Q: What unit cell volume has been measured for CuCo2S4 (spinel, Fd-3m, 56 atoms per cell)?
A: 846.6 Å³.

Q: What unit cell volume has been measured for BaV4As4O19 (Pnma, Z = 4, diffraction)?
A: 1479 Å³.

Q: What unit cell volume has been measured for Ta3CrS6 (P6322, 20 atoms per cell, single crystal, single-crystal X-ray diffraction)?
A: 343.6 Å³.

Q: What unit cell volume has been measured for TiGaCo2 (Fm-3m, Z = 4, diffraction)?
A: 200 Å³.

Task: give the experimental result for N3SeS4Cl5 (P212121, 52 atoms per cell, diffraction).
Answer: unit cell volume 1182 Å³

Q: What unit cell volume has been measured for C3H2 (P-1, Z = 14, 123 K, diffraction)?
A: 696.7 Å³.

Task: give the experimental result for Bi2WO6 (Pca21, 36 atoms per cell, powder XRD).
Answer: unit cell volume 487 Å³

Q: What unit cell volume has been measured for ZrN (rocksalt, Fm-3m, Z = 4, diffraction)?
A: 96.39 Å³.

Task: give the experimental result for Ba7SnB6O18 (R-3, hexagonal axes, Z = 3, 293 K, diffraction).
Answer: unit cell volume 1423 Å³

Q: What unit cell volume has been measured for CuAu3 (Pm-3m, Z = 1, diffraction)?
A: 68.3 Å³.

Task: give the experimental result for MgNi3C (Pm-3m, Z = 1, powder).
Answer: unit cell volume 55.31 Å³

Q: What unit cell volume has been measured for Hf2Rh (Ti2Ni type, Fd-3m, 96 atoms per cell, X-ray diffraction)?
A: 1861 Å³.

Task: give the experimental result for Li2ZrF6 (hexagonal, P-31m, 9 atoms per cell).
Answer: unit cell volume 99.77 Å³

Q: What unit cell volume has been measured for Nb2N (β, P-31m, 9 atoms per cell)?
A: 119.8 Å³.

Task: give the experimental result for H8C6NClO2 (P21/c, 72 atoms per cell, 291 K, diffraction).
Answer: unit cell volume 737.9 Å³

Task: give the experimental result for CaNi5 (P6/mmm, Z = 1, powder, before hydrogen activation, X-ray diffraction).
Answer: unit cell volume 83.6 Å³